Calculated properties

r²SCAN+rVV10 predicts that La4BiSbSe2 (P2/m) has an enthalpy of formation of -1.83 eV/atom.
r2SCAN gives In2HfO5 (Pnma) an enthalpy of formation of -2.47 eV/atom.
HSE06 gives Mo2Pd10Cu3Ag (Amm2) (remark: doubtful: it includes the strain energy of another functional's geometry) an enthalpy of formation of -0.09 eV/atom.
r²SCAN+rVV10 gives VP2Se6 (R3) an enthalpy of formation of -0.34 eV/atom.
r2SCAN gives ScPd7Ge2 (I4/mmm) an enthalpy of formation of -0.65 eV/atom.
r2SCAN gives Li2Lu2Y4N7 (R3m) an enthalpy of formation of -1.63 eV/atom.
r²SCAN+U gives RbLiUBr5 (C2/c) an enthalpy of formation of -1.83 eV/atom.
PBEsol gives Y6Al2N (Fm-3m) an enthalpy of formation of -0.62 eV/atom.
HSE06 gives K2WO4 (C2/m) an enthalpy of formation of -2.20 eV/atom. Experiment gives it a formation enthalpy of -1581.6 kJ/mol, or -2.3417 eV/atom (monoclinic, 298 K).
RPA@r²SCAN gives Li2SOH2 (Pmn21) an enthalpy of formation of -1.28 eV/atom.
LDA gives ZnHg3STe3 (Pmm2) (remark: doubtful: it includes the strain energy of another functional's geometry) an enthalpy of formation of -0.23 eV/atom.
PET-MAD-S 1.6 (machine-learned potential) gives Sr4In2Hg6Sn3Ge5 (Fmm2) an enthalpy of formation of -0.27 eV/atom.
optPBE-vdW gives MgRhCuZn (Pmmm) an enthalpy of formation of -0.35 eV/atom.
r²SCAN+D3 gives double perovskite La2MgTiO6 an enthalpy of formation of -3.62 eV/atom.
PET-OMAD-S (machine-learned potential) predicts that PdAgZn (I4mm) has an enthalpy of formation of -0.29 eV/atom.
r²SCAN+rVV10 predicts that NaBr·2H2O (P21/c) has an enthalpy of formation of -1.25 eV/atom. Experimentally, it has a formation enthalpy of -951.9 kJ/mol for NaBr(H2O)2.
HSEsol predicts that Sr7PdGa16Te16Se16 (C2) has an enthalpy of formation of -0.95 eV/atom.
LDA gives CsNO3 (P31) an enthalpy of formation of -1.36 eV/atom. In experiments on it, the formation enthalpy is -506.1 kJ/mol (298.15 K, National Bureau of Standards evaluation of thermochemical measurements).
HSE06+D3 predicts that WMoSe2S2 (Pmma) has an enthalpy of formation of -0.82 eV/atom.
r²SCAN+rVV10 predicts that Cd4SnGe2SiAs8 (P2) has an enthalpy of formation of -0.15 eV/atom.
r²SCAN+U+rVV10 gives Fe2PoBr8 (C2/m) an enthalpy of formation of -0.59 eV/atom.
r2SCAN predicts that TiFeRhGe (F-43m) has an enthalpy of formation of -0.55 eV/atom.
r2SCAN predicts that MnNi9Sn2 (P4/mmm) has an enthalpy of formation of -0.14 eV/atom.
optB86b-vdW gives In2AsAl2P5 (I-4m2) (remark: doubtful: it includes the strain energy of another functional's geometry) an enthalpy of formation of -0.20 eV/atom.
r²SCAN+rVV10 gives BaPtBi3 (Pmn21) an enthalpy of formation of -0.56 eV/atom.
r2SCAN predicts that a randomly mixed alloy of CuSc0.233Ga0.767O2 (R-3m) has an enthalpy of formation of -1.74 eV/atom.
mBEEF predicts that MgCdAl4O8 (F-43m) has an enthalpy of formation of -2.97 eV/atom.
PBE0 predicts that monoclinic Al2Mo3O12 has an enthalpy of formation of -2.32 eV/atom.
r2SCAN predicts that RhTi3Se6 (R-3) has an enthalpy of formation of -1.17 eV/atom.
MS1 gives La3BiAs2 (Immm) an enthalpy of formation of -1.45 eV/atom.
PET-OMAD-S (machine-learned potential) gives Au3AgIn3Sb2 (C222) an enthalpy of formation of -0.11 eV/atom.
r2SCAN predicts that Sc2FeIrGa4 (Amm2) has an enthalpy of formation of -0.58 eV/atom.